Simulation summary

Task: estimate the B3PW91 result for Na3MnH6 in R-3.
Answer: volume 11 A^3/atom

Task: estimate the r²SCAN result for CaCuMg in I4mm, #107.
Answer: volume 22 A^3/atom

Task: estimate the r²SCAN result for Fe$_7$Ni$_5$ in P4/mmm, #123.
Answer: volume 11 A^3/atom

Task: estimate the r2SCAN+rVV10 result for ordered PbSe$_{0.8}$Te$_{0.2}$ in R$\bar{3}$m, #166.
Answer: volume 30 A^3/atom

Q: What does vdW-DF3-opt1 give for Co$_3$IrSb$_4$Te$_4$ in R3, #146?
A: The volume is 21 A^3/atom.

Task: estimate the r2SCAN+rVV10 result for ordered Mg$_{0.75}$Zn$_{0.25}$S in Pmn2$_1$, #31.
Answer: volume 22 A^3/atom

Q: What does MACE-MPA-0 (machine-learned potential) give for half-Heusler RhScTe?
A: The volume is 21 A^3/atom.

Task: estimate the r2SCAN+rVV10 result for Ag$_3$Sn$_2$Te$_5$ in R$\bar{3}$m, #166.
Answer: volume 27 A^3/atom

Q: What does GGA-PBEsol give for Br$_2$ClI$_3$Rb$_2$Zr in Cm, #8 (+1% uniaxial strain along [001])?
A: The volume is 37 A^3/atom.

Q: What does r²SCAN give for Co$_2$PaZr in Amm2, #38?
A: The volume is 17 A^3/atom.

Task: estimate the HSE result for Cl$_3$Er in C2/m, #12.
Answer: volume 35 A^3/atom

Q: What does r2SCAN+rVV10 give for PRbSe$_4$Sr in P2$_1$/m, #11?
A: The volume is 30 A^3/atom.

Q: What does GGA-PBEsol give for Ga$_2$InLaPd in Imm2, #44 (+3% biaxial strain in the (100) plane)?
A: The volume is 22 A^3/atom.

Q: What does r2SCAN+rVV10 give for Ba$_2$Bi$_3$Mg$_2$ in C2/m, #12?
A: The volume is 36 A^3/atom.

Task: estimate the r²SCAN result for La$_2$Mn$_2$O$_7$Rb in I4/mmm, #139.
Answer: volume 13 A^3/atom

Q: What does r²SCAN give for AgCu$_2$ in C2/m, #12?
A: The volume is 13 A^3/atom.

Measurements on unstrained Zr3O (R-3c) find a volume of 17.83 Å³/atom (diffraction).
Q: What does r²SCAN give for Zr3O in R-3c (+2% biaxial strain in the (11-20) plane)?
A: The volume is 18 A^3/atom.

When MgGeO3 (C2/c) is measured, the volume is 10.88 Å³/atom (293 K, diffraction).
Q: What does HSE give for MgGeO3 in R3 (R3 order with 62% unlike pairs)?
A: The volume is 10 A^3/atom.

Q: What does r²SCAN give for Ba$_2$CuNaO$_4$ in P4/mmm, #123?
A: The volume is 16 A^3/atom.

Q: What does r2SCAN+rVV10 give for ISe$_4$Tc$_3$ in P2$_1$/c, #14?
A: The volume is 25 A^3/atom.

Task: estimate the r2SCAN+D4 result for AuIS$_2$ in C222$_1$, #20.
Answer: volume 29 A^3/atom

Experimentally, NbO2 (I41/a) has a volume of 11.72 Å³/atom (diffraction).
Q: What does r²SCAN give for NbO2 in P21 (no spin)?
A: The volume is 12 A^3/atom.

Q: What does DFT-LDA give for ScMn2 in Fd-3m (remark: doubtful)?
A: The volume is 13 A^3/atom.

Q: What does r²SCAN give for Cd$_4$S$_2$SeTe in I$\bar{4}$2m, #121?
A: The volume is 29 A^3/atom.

Q: What does DFT-LDA give for ClMnO$_3$ in Cmc2$_1$, #36 (at 6 GPa)?
A: The volume is 12 A^3/atom.

Task: estimate the r2SCAN+rVV10 result for Ag$_2$BaTe$_4$Tl in I4mm, #107.
Answer: volume 30 A^3/atom

Task: estimate the rev-vdW-DF2 result for MoTaSe4 in C2/m.
Answer: volume 21 A^3/atom

Task: estimate the r²SCAN result for Ag$_7$Al$_2$Zn$_2$ in Imm2, #44.
Answer: volume 17 A^3/atom

Q: What does r²SCAN give for a configurationally random alloy of CuAgO in Pn$\bar{3}$m, #224 (remark: The cell didn't keep the structure that is given, since it was strained by 7%, so its values are those of a distorted form)?
A: The volume is 15 A^3/atom.

Q: What does r2SCAN+rVV10 give for As$_2$Mg$_2$S$_3$Te$_2$ in P$\bar{3}$m1, #164?
A: The volume is 22 A^3/atom.

Task: estimate the r2SCAN+rVV10 result for As$_3$Mn$_3$Mo in C2/m, #12.
Answer: volume 17 A^3/atom

Task: estimate the r²SCAN result for Al$_2$Bi$_3$GaH$_3$Rb$_3$ in R3, #146 (+2% uniaxial strain along [1-100]).
Answer: volume 28 A^3/atom